Titanium's electron affinity is 0.076 eV. The measured electron affinity of sulfur is 2.08 eV. The measured electron affinity of yttrium is 0.31 eV. The measured electron affinity of chlorine is 3.61 eV.